At the DFT (PBEsol) level, MgNiH3 (space group Pm-3m) shows a ρ_calc of 3.93 g/cm³ and a DOS at EF of 0.13 per eV per atom.

According to r2SCAN meta-GGA, NbZrN2 (space group P4/nmm) (using the HfZrN2 cell parameters) has an average nearest-neighbor distance ⟨dNN⟩ of 2.212 angstrom and a Nb-site bond length averaged over the 6 nearest neighbours of 2.277 angstrom.

At the the filling of voids (a learned potential's choice of filling) level, Y2CrVO8 (space group F222) shows a moles of Li atoms taken up per mole of host formula units of 1.

According to DFT (PBEsol), the (11-20) surface plane of alpha-lithium aluminum oxide (d_slab = 7.0 Å) has an average nearest-neighbor distance ⟨dNN⟩ of 1.869 angstrom, a slab thickness between the outermost nuclei of 5.618 angstrom and a minimum interatomic distance of 1.767 angstrom.

According to r2SCAN meta-GGA, BaSr2SnSe4 (space group Cm) has an E_form of -1.89 eV atom⁻¹.

According to r2SCAN+rVV10, BaZn2P2 (space group P-3m1) has a ρ_calc of 5.03 g/cm³, a decomposition energy ΔEd (compound minus competing phases) of 50 meV/atom and an atomization energy per atom of 3.34 eV atom⁻¹.

At the r2SCAN+U level, Li5Fe2O7 (space group C2/c) shows a ρ_calc of 3.69 g/cm³.

According to r2SCAN+rVV10, Sr2Bi2Te5 (space group P-3m1) has a net magnetization of 0.00 Bohr magnetons per atom.

At the r2SCAN meta-GGA level, TbZrNi2Sb2 (space group P-4m2) (remark: 4f moments left out) shows a net magnetization of 0.00 Bohr magnetons per atom.

At the SevenNet-l3i5 (machine-learned potential) level, AgAuCu2Sn4 (space group P3m1) shows a lowest Γ-point phonon frequency excluding acoustic modes (imaginary reported as negative) of 42.44 cm⁻¹.

At the r2SCAN meta-GGA level, neodymium(III) oxide (space group Cmc2_1) shows a volume per atom of 15.8 Å^3/atom. In experiments on Nd2O3 (P321), the volume is 15.35 Å³/atom (diffraction).

At the HSE06@PBE level, GaAl2N3 (space group P3m1) (33% unlike-species pairs, P3m1 ordering) shows a computed bandgap energy of 4.48 eV. Experimentally, GaAl2N3 (alloy, P63mc) has a band gap of 4.87 eV (film, optical transmittance and reflectance).

At the DFT (PBE) level, Cd3HgTe4 (space group Pm) (-1.5% uniaxial strain along [010]) shows an energy relative to the unstrained structure of 1.021 meV/atom and an applied uniaxial stress (σ > 0 for tension) of -0.571 GPa.

According to r2SCAN meta-GGA, Bi6O11 (space group C2) (no spin) has an E_form of -1.08 eV atom⁻¹.

At the r2SCAN+rVV10 level, RbAcTe2 (space group R-3m) shows a volume per atom of 43.1 Å^3/atom.

According to DFT (PBEsol), Li2ClF (space group P4/mmm) has a computed bandgap energy of 6.39 eV.